Simulation summary

Crystal	Space group	System	Method	Remark	Result	experiment
Ni$_2$Al$_3$	I4/mmm, #139	-	rSCAN	doubtful: it includes the strain energy of another functional's geometry	energy of formation -0.53 eV per atom	Ni2Al3 (δ, P-3m1): formation enthalpy = -283 kJ/mol (298 K)
antiperovskite Fe3SnC	Pm-3m	-	r²SCAN	-	log moment slope with log volume 1.37; hydrostatic bulk modulus 145 GPa	-
Co7Pt6	R-3m	-	r²SCAN+DMFT at 600 K with a fixed double counting, paramagnetic	-	paramagnet's gap by DMFT 0.0 eV; largest instantaneous local moment along one axis by DMFT 1.71 μB; paramagnet's largest lasting local moment along one axis by DMFT 1.20 μB	-
high quartz (silica)	-	+2.4% uniaxial strain along [0001]	M05-2X	-	calculated smallest direct gap 10.80 eV	unstrained SiO2 (P42/mnm): optical gap = 8.75 eV (single crystal, 290 K, optical absorption threshold)
Mn$_4$FeRh$_5$	P4/mmm, #123	-	r²SCAN	-	reflectance (450 nm) 51 %; reflectance (550 nm) 55 %; reflectance (633 nm) 57 %; reflectance (650 nm) 57 %	-
Hf3Zr2S6Se4	P3m1	at 1 GPa	HSE06+D3(BJ)	without LO-TO splitting	top optical phonon 367 cm⁻¹	-
amorphous Si74Ge16Sr10 oxide	-	-	r²SCAN+rVV10	a learned potential made the glass	density 2.787 g/cm³; Young's modulus 65.869 GPa; mean coordination of the cations 4.303; mean bond length 1.791 Å; formation energy -2.807 eV/atom	-
Ta$_3$TiC$_4$ (100)	I4/mmm, #139	4.4 Å film	r²SCAN	-	density of states within about 0.2 eV of the Fermi level 0.430 states/eV per atom	-
Cs3AgSn2Cl9	P-3m1	-	r²SCAN+rVV10	-	permittivity at 633 nm (ε1) 4.1; permittivity at 633 nm (ε2) 2.1	-
CrPt$_7$	Fm$\bar{3}$m, #225	-	LAK	-	density of states within about 0.2 eV of the Fermi level 1.721 states/eV per atom; largest spin moment on one atom 0.336 μB	-
Na$_2$TlCl$_3$	Immm, #71	-	GGA-PBEsol	-	energy of formation -1.53 eV per atom	-
Zr$_2$PtGe$_2$	P4/mbm, #127	-	r²SCAN	-	field gradient Vzz (Zr) -4.29 ×10²¹ V/m²; quadrupole coupling size (Zr) 18.3 MHz; highest NQR line (Zr) 5.45 MHz; field gradient Vzz (Ge) -7.87 ×10²¹ V/m²; field gradient's asymmetry (Ge) 0.57	-
Rb$_6$OTe$_2$	P$\bar{3}$m1, #164	-	r²SCAN+rVV10	-	mean electron mass 0.33 electron masses	-
orthorhombic yttrium fluoride	-	Ni in an interstitial position	the study of a defect (r²SCAN, against HSE06's band edges)	-	defect's formation energy in mid-gap, under the growth that favours it 2.80 eV; interstitial's formation energy in mid-gap, from its element 2.80 eV	-
Ti$_3$GaH	Pm$\bar{3}$m, #221	-	r²SCAN	-	colour CIELAB (L*) 78; colour CIELAB (a*) -3; colour CIELAB (b*) 4; colour CIELAB (C*) 5	-
Fe2MnAl	I4/mmm	(112) surface	r²SCAN	-	surface energy 1.90 J/m²	-
Zr2Ni7	C2/m	-	r²SCAN	-	bulk modulus 197 GPa	-
Ti$_5$Al$_2$C$_3$	R$\bar{3}$m, #166	dilute Rh solute	r²SCAN	it replaces Al	heat of solution at saturation 1.55 eV; change of volume -3.3 Å³ per solute atom	-
C$_{12}$H$_{21}$N$_2$NaS	P$\bar{1}$, #2	-	r²SCAN+rVV10	-	volume 8.8 Å³ per atom	-
SbP$_5$O$_{14}$	Pnma, #62	C dopant on an O site, site 8d at 0.12 0.5 0.68	r²SCAN with HSE06 band edges	-	zero phonon line (hole capture at charge -2) 3.39 eV; relaxation energy (hole capture at charge -2) 1.41 eV; mean phonon energy (hole capture at charge -2) 101 meV; classical barrier to nonradiative capture (hole capture at charge -2) 0.70 eV; emission peak if radiative (hole capture at charge -2) 1.98 eV; emission width at 300 K (hole capture at charge -2) 0.91 eV	-
Ba3In2Al3	P63/mmc	-	r²SCAN	-	bulk modulus 35 GPa	-
MgCd$_2$TeO$_6$	P2$_1$/c, #14	-	r²SCAN	-	hole mass (at 13° from a) 1.9 m_e; hole mass (along b) 2.9 m_e; hole mass (at 13° from the normal to the ab plane) 5.2 m_e	-
TlK2RbI4	P2/m	-	r²SCAN+rVV10	-	rms displacement at 298 K (Tl, a) 0.196 Å; rms displacement at 298 K (Tl, b) 0.192 Å; rms displacement at 298 K (Tl, c) 0.196 Å; rms displacement at 298 K (I, a) 0.189 Å; rms displacement at 298 K (I, b) 0.180 Å; rms displacement at 298 K (I, c) 0.189 Å	-
Ni2MnIn	Fm-3m	-	r²SCAN	-	highest mode slope 3.2 cm-1/GPa; highest mode Gruneisen parameter 1.95; least Gruneisen parameter of modes from 50 cm-1 1.77; bulk modulus 139 GPa	-